First-principles data

Q: What does DFT (r2SCAN) give for Al3 Ni4 Ti1 [R-3m, rhombohedral]?
A: The shear modulus of elasticity is 66 GPa and the tensile modulus is 177 GPa.

Q: What does DFT (r2SCAN) give for VNi2Pt [I-4m2]?
A: The E_form is -0.38 eV per atom.

Task: estimate the DFT (r2SCAN) result for Ca2 O6 Pu1 Sc1 [P21/c, monoclinic].
Answer: first-neighbor distance r(Sc–O) 2.11 Å, first-neighbor distance r(Pu–O) 2.12 Å and first-neighbor distance r(Ca–O) 2.33 Å

Q: What does HSE06+D3(BJ) give for As1 Br1 Se1 [R3m, rhombohedral]?
A: The cell volume per atom is 24.7 Å^3/atom.

Q: What does DFT (r2SCAN) give for Ca2 Ga2 O5 [Ima2, orthorhombic]?
A: The s11(0 K) is 7.56 1/TPa, the s22(0 K) is 5.75 1/TPa, the s33(0 K) is 5.11 1/TPa, the s12(0 K) is -3.11 1/TPa, the s13(0 K) is -2.03 1/TPa and the s23(0 K) is -0.50 1/TPa.

Q: What does DFT-PBEsol give for Ir2 Si1 [I4/mmm, tetragonal] (constrained to the Pt2Si lattice)?
A: The mean density of states in a window of roughly ±0.2 eV centred on EF is 0.843 states/eV per atom and the mean Fermi velocity ⟨vF⟩ is 6.401 10⁵ m/s.

Task: estimate the r2SCAN and r2SCAN+rVV10 result for ordered Ba0.5Sr0.5AgP [P-3m1, trigonal].
Answer: low-frequency dielectric constant 21.3

Q: What does DFT (r2SCAN) give for ordered Sr0.5Ca0.5O2 [P4/mmm, tetragonal]?
A: The calculated density is 4.08 g/cm3, the energy above the lowest-energy combination of other phases is 73 meV per atom and the cohesive energy is 4.57 eV per atom.

Task: estimate the DFT (r2SCAN) result for Ca3La2Te2O12 [P21/c].
Answer: shear modulus of elasticity 51 GPa and tensile modulus 132 GPa

Task: estimate the r2SCAN+rVV10 result for Al6 Ga3 H4 Mn1 O24 Rb10 [P1, triclinic].
Answer: energy above the lowest-energy combination of other phases 31 meV per atom

Q: What does DFT (r2SCAN) give for N4 Ti1 V3 [Pm-3m, cubic]?
A: The interband part of Im ε(ω) at a photon energy of 3 eV is 7.9 and the interband part of Im ε(ω) at a photon energy of 5 eV is 8.1.

Q: What does DFT (r2SCAN) give for Y5RhPt2 [Pbam]?
A: The interband part of Im ε(ω) at a photon energy of 3 eV is 8.9 and the interband part of Im ε(ω) at a photon energy of 5 eV is 7.6.

Q: What does DFT (r2SCAN) give for In1 La4 N1 Sn1 [Cmcm, orthorhombic]?
A: The density of states at the Fermi level with spin-orbit coupling is 0.47 per eV per atom.

Task: estimate the DFT (r2SCAN) result for Cu1 F8 Sr2 [P-1, triclinic].
Answer: net spin moment 0.09 μ_B/atom

Q: What does r2SCAN+U give for Co1 Cr1 O12 V4 [P1, triclinic]?
A: The TMF is 150 K and the Curie–Weiss temperature is 45 K.

Task: estimate the hybrid DFT (HSE06) result for SrO2 (strontium dioxide) [I4/mmm, tetragonal].
Answer: cell volume per atom 14.0 Å^3/atom
Experiment gives it a volume of 13.76 Å³/atom (diffraction).

Q: What does r2SCAN+rVV10 give for amorphous Al51Si29Ca20 oxide (remark: a learned potential made the glass)?
A: The harmonic cV at 100 K is 0.268 J/g·K, the harmonic cV at 150 K is 0.428 J/g·K, the harmonic cV at 200 K is 0.560 J/g·K, the harmonic cV at 250 K is 0.669 J/g·K, the harmonic cV at room temperature is 0.756 J/g·K and the harmonic cV at 400 K is 0.880 J/g·K.

Task: estimate the DFT-PBEsol result for MnAl (manganese aluminum) [Pm-3m, cubic] (+1.6% biaxial strain parallel to (110)).
Answer: mean density of states in a window of roughly ±0.2 eV centred on EF 1.046 states/eV per atom, mean Fermi velocity ⟨vF⟩ 2.562 10⁵ m/s, DOS spin polarization near EF -81.95 %, largest local magnetic moment (spin contribution) 1.848 μ_B, total energy per atom referenced to zero strain 5.218 meV per atom and average in-plane stress (tensile positive) 4.021 GPa
As measured, unstrained MnAl (τ, P4/mmm) has an ordered moment of 1.94 μB (for Mn).

Q: What does r2SCAN+rVV10 give for the (0001) facet of As3 H1 Sr5 [P63/mcm, hexagonal] (terminated by half a layer of Sr2H, with Sr3As3 beneath, from the bulk band edges)?
A: The valence band maximum below the vacuum level is 2.32 eV.

Q: What does r2SCAN shifted to the HSE06 gap give for Ga2SiF6 [Pnnm]?
A: The na(589 nm) is 1.60, the refractive index along the b axis at 589 nm is 1.68 and the n (E ∥ c, λ = 589 nm) is 1.61.

Q: What does hybrid DFT (HSE06) give for AlGeO3 [P-31m] (carriers: both)?
A: The HSE06 electron effective mass along the lightest direction is 0.35 m0, the HSE06 conduction-band effective mass in the heavy-mass direction is 0.49 m0, the assured electron density-of-states effective mass (HSE06) is 0.43 m0, the electron complexity factor (HSE06) is 1, the assured Fermi surface complexity factor for electrons from HSE06 is 1 and the minimum same-k energy spacing from the lowest conduction band to the next near the conduction band minimum in HSE06 is 2.16 eV.

Task: estimate the DFT (r2SCAN) result for the (2-10) facet of ordered AgCuAl2Te3.75S0.25 [P1, triclinic].
Answer: surface energy per unit area 0.35 J m-2

Q: What does DFT (r2SCAN) give for Ca3V2O8 (tricalcium divanadate) [C2/m, monoclinic]?
A: The density-of-states mass of conduction electrons is 3.8 m0, the NC (300 K) is 1.8e+20 cm⁻³, the energy difference between the first and second conduction bands is 0.28 eV, the valence-band hole effective mass is 3.2 m0, the hole DOS mass mdh is 5.5 m0 and the Nv at room temperature is 3.2e+20 cm⁻³.

Task: estimate the r2SCAN+rVV10 result for BaAgSb [P-6m2].
Answer: main component Vzz of the EFG tensor at Ba -4.16 ×10²¹ V/m², electric field gradient asymmetry η at the barium nucleus 0.00, Ba quadrupolar coupling constant CQ (absolute value) 23.8 MHz, position of the highest-frequency peak in the barium NQR spectrum 11.9 MHz, main component Vzz of the EFG tensor at Ag 19.1 ×10²¹ V/m² and electric field gradient asymmetry η at the silver nucleus 0.00